Calculated properties

Task: estimate the DFT-PBEsol result for In2B3As3Sb2 (Imm2) (at 16 GPa) (remark: doubtful: the k-mesh, or the interpolation on it, may be too coarse; without LO-TO splitting).
Answer: highest optical phonon frequency at Γ 745 cm⁻¹

Q: What does DFT-r2SCAN give for L10 CuAu (+2% uniaxial strain along [110]) (remark: without LO-TO splitting)?
A: The highest optical phonon frequency at Γ is 193 cm⁻¹.

Q: What does DFT-PBEsol give for GdBi2O4Cl (P4/mmm) (-2% biaxial strain in the (001) plane) (remark: without LO-TO splitting)?
A: The highest optical phonon frequency at Γ is 544 cm⁻¹.

Task: estimate the DFT-r2SCAN result for Ta6Ca4O19 (I23) (remark: without LO-TO splitting).
Answer: highest optical phonon frequency at Γ 826 cm⁻¹

Q: What does MACE-MPA-0 (machine-learned potential) give for W5Ta (Cmmm) (remark: without LO-TO splitting)?
A: The highest optical phonon frequency at Γ is 204 cm⁻¹.

Task: estimate the DFT-r2SCAN result for Ti2ON (P4/mmm) (remark: has imaginary modes; without LO-TO splitting).
Answer: highest optical phonon frequency at Γ 528 cm⁻¹

Q: What does r2SCAN+D3(BJ) give for CS2 (R-3c) (remark: without LO-TO splitting)?
A: The highest optical phonon frequency at Γ is 1582 cm⁻¹.
In the lab, CS2 (Cmce) shows a highest zone-centre phonon of 1530 cm⁻¹ (ATR infrared).

Q: What does PET-MAD-S 1.6 (machine-learned potential) give for TlCdRbCl6 (P312) (remark: without LO-TO splitting)?
A: The highest optical phonon frequency at Γ is 236 cm⁻¹.

Q: What does DFT-HSE06 give for CuInBi (P63mc) (remark: without LO-TO splitting)?
A: The highest optical phonon frequency at Γ is 139 cm⁻¹.

Q: What does optB88-vdW give for InScLiCa (F-43m) (remark: without LO-TO splitting)?
A: The highest optical phonon frequency at Γ is 271 cm⁻¹.

Task: estimate the DFT-r2SCAN result for In2Zn3O6 (R3m) (remark: without LO-TO splitting).
Answer: highest optical phonon frequency at Γ 714 cm⁻¹

Task: estimate the DFT-PBEsol result for In3CuY (I4mm) (remark: without LO-TO splitting).
Answer: highest optical phonon frequency at Γ 246 cm⁻¹